- Ca2Sb2O7 (Fd-3m, Z = 8, diffraction): unit cell volume (experimental) 1080 Å³
- PbC2O3N8H6 (P21/c, Z = 4, 296 K, diffraction): unit cell volume (experimental) 876 Å³
- VB (Cmcm, Z = 4): unit cell volume (experimental) 73 Å³
- SrMoO4 (scheelite, I41/a, 24 atoms per cell): unit cell volume (experimental) 343 Å³
- Mg3Si2O5(OH)4 (lizardite-1T, P31m, Z = 1, single crystal, X-ray diffraction): unit cell volume (experimental) 178 Å³
- Sm(OH)3 (hexagonal, P63/m, Z = 2): unit cell volume (experimental) 128 Å³
- VPO4 (Cmcm, 24 atoms per cell, diffraction): unit cell volume (experimental) 256 Å³
- Rb2ReBr6 (K2PtCl6 type, Fm-3m, Z = 4, X-ray powder diffraction): unit cell volume (experimental) 1150 Å³
- BaCrO3 (P63/mmc, Z = 6, 295 K, synchrotron powder X-ray diffraction): unit cell volume (experimental) 375 Å³
- EuVO4 (I41/amd, Z = 4, powder XRD): unit cell volume (experimental) 331 Å³
- MnNiSb (F-43m, Z = 4, diffraction): unit cell volume (experimental) 207 Å³
- MgNi2Sb (Cu2AlMn type (L21), Fm-3m, Z = 4): unit cell volume (experimental) 222 Å³
- Co3O4 (spinel, Fd-3m, Z = 8): unit cell volume (experimental) 533 Å³
- C3H6As4O3 (P212121, 64 atoms per cell, 150 K, diffraction): unit cell volume (experimental) 828 Å³
- Ca2Nb2O7 (Pna21, Z = 8, diffraction): unit cell volume (experimental) 1120 Å³
- NdNiO3 (Pnma, 20 atoms per cell, diffraction): unit cell volume (experimental) 221 Å³
- C12Br10O (P-1, 46 atoms per cell, 100 K, diffraction): unit cell volume (experimental) 939 Å³
- Ba2HgS5 (Pnma, 32 atoms per cell, 293 K, diffraction): unit cell volume (experimental) 885 Å³
- K5CeFe2N12O24 (Pn-3, 88 atoms per cell, diffraction): unit cell volume (experimental) 1120 Å³
- MoC (hexagonal, 12-atom cell, P63/mmc, Z = 6): unit cell volume (experimental) 115 Å³
- UO2F2 (R-3m, hexagonal axes, Z = 3): unit cell volume (experimental) 241 Å³
- LaRu4Sb12 (filled skutterudite, Im-3, 34 atoms per cell): unit cell volume (experimental) 797 Å³
- C8H9BrF3NO (P1, Z = 2, 200 K, diffraction): unit cell volume (experimental) 499 Å³
- Nb4Fe2N (eta (filled Ti2Ni type), Fd-3m, Z = 16): unit cell volume (experimental) 1450 Å³